AlAgS2 (P3m1) by DD-RSH-CAM => calculated max. energy gap near E_F 3.089 eV, calculated occupied-unoccupied gap 3.089 eV; vs experiment: AlAgS2 (I-42d): band gap 3.13 eV (single crystal, room-temperature gap)
CsMg4As3 (P4/mmm) by DD-PBE0 => calculated max. energy gap near E_F 1.872 eV, calculated occupied-unoccupied gap 1.872 eV
cinnabar (HgS), substitutional niobium on the mercury site, 1 in 12 by MN15-L => calculated max. energy gap near E_F 0.929 eV, calculated occupied-unoccupied gap 0.000 eV; vs experiment: undoped HgS (hexagonal, P3121): band gap 2.0 eV (300 K)
ZnMgO2 (Pmm2) by DD-RSH-CAM => calculated max. energy gap near E_F 5.333 eV, calculated occupied-unoccupied gap 5.333 eV; vs experiment: ZnMgO2 (alloy, P63mc): band gap 4.5 eV (film)
Ge6SnSe8, neutral selenium monovacancy (next to 2 Ge and 1 Sn) in a sheet, 30-atom cell by DFT-r2SCAN => calculated max. energy gap near E_F 0.984 eV, calculated occupied-unoccupied gap 0.984 eV
orthorhombic CuGeO3 by DFT-HSE06 (remark: not the ground state) => calculated max. energy gap near E_F 3.375 eV, calculated occupied-unoccupied gap 3.375 eV, max. atomic spin moment m_s 0.751 μB; vs experiment: band gap 3.5 eV (orthorhombic chain germanate, optical absorption)
KSbP2O8 (R-3), substitutional arsenic on the oxygen site (4-fold site), 1 in 32 by DFT-HSE06 => calculated max. energy gap near E_F 2.035 eV, calculated occupied-unoccupied gap 1.079 eV, total magnetic moment per cell 1 μB, max. atomic spin moment m_s 0.390 μB
AlNiY3S7 (P63), substitutional phosphorus on the sulfur site (site 3 of 3), 1 in 14 by DFT-r2SCAN (remark: doubtful: two programs disagree under PBEsol) => calculated max. energy gap near E_F 0.774 eV, calculated occupied-unoccupied gap 0.599 eV
stannite ZnCu2GeTe4 by DFT-HSE06 (remark: doubtful) => calculated max. energy gap near E_F 0.402 eV
Li2TeCl6 (P-31m), neutral Li vacancy, 27-atom cell by HSE06+D3(BJ) => calculated max. energy gap near E_F 3.382 eV, calculated occupied-unoccupied gap 0.000 eV
BiSrAsO5 (P-1), substitutional chlorine on the oxygen site (site 5 of 5), 1 in 30 by DFT-HSE06 (remark: doubtful) => calculated max. energy gap near E_F 1.953 eV
Ca3SiO (Imma), substitutional cadmium on the calcium site (11-fold site), 1 in 18 by CAM-B3LYP => calculated max. energy gap near E_F 2.567 eV, calculated occupied-unoccupied gap 2.567 eV; vs experiment: undoped Ca3SiO (Imma): band gap 0.87 eV (powder, diffuse reflectance)
LiNbO3-type ZnGeO3 (R3c) by DD-r²SCANH => calculated max. energy gap near E_F 4.716 eV, calculated occupied-unoccupied gap 4.716 eV
alpha-PbO2-type SnO2 (Pbcn), substitutional lutetium on the tin site, 12.5% Lu by DFT-HSE06 => calculated max. energy gap near E_F 2.749 eV, calculated occupied-unoccupied gap 0.000 eV, total magnetic moment per cell 1 μB, max. atomic spin moment m_s 0.250 μB; vs experiment: SnO2 (Pbcn): band gap 3.74 eV (film, optical transmission)
fergusonite NbYO4 by AM05 => calculated max. energy gap near E_F 3.663 eV, calculated occupied-unoccupied gap 3.663 eV; vs experiment: band gap 4.55 eV (monoclinic fergusonite, powder, UV-vis diffuse reflectance)
ZrLa2MgO6 (P21/c) by DFT-HSE06 => calculated max. energy gap near E_F 5.976 eV, calculated occupied-unoccupied gap 5.976 eV
ZrTl2Br6 (R-3) by revPBE0 => calculated max. energy gap near E_F 4.349 eV, calculated occupied-unoccupied gap 4.349 eV
CsBeCuS2 (Cmme), Mg substituting for Be, 1 in 8 by DFT-r2SCAN => calculated max. energy gap near E_F 2.028 eV, calculated occupied-unoccupied gap 2.028 eV
Cd6S5Te (Cm) by DFT-HSE06 => calculated max. energy gap near E_F 1.349 eV, calculated occupied-unoccupied gap 1.349 eV
Sc4Sr3O9 (R3), substitutional calcium on the scandium site (site 2 of 4), 1 in 8 by DFT-PBEsol => calculated max. energy gap near E_F 3.637 eV, calculated occupied-unoccupied gap 0.000 eV
PH4I (P4/nmm) by DD-r²SCANH => calculated max. energy gap near E_F 5.789 eV, calculated occupied-unoccupied gap 5.789 eV
GeC (P63/mmc) by HSE12 => calculated max. energy gap near E_F 1.261 eV, calculated occupied-unoccupied gap 1.261 eV
rock-salt MgSe (Fm-3m), substitutional niobium on the magnesium site, 1 in 16 by evGW0@r²SCAN => calculated max. energy gap near E_F 1.734 eV, calculated occupied-unoccupied gap 1.006 eV; vs experiment: undoped MgSe (zinc blende, F-43m): band gap 4.05 eV (300 K)
Zn4HfSnO8 (P2/m) by DFT-HSE06 => calculated max. energy gap near E_F 3.433 eV, calculated occupied-unoccupied gap 3.433 eV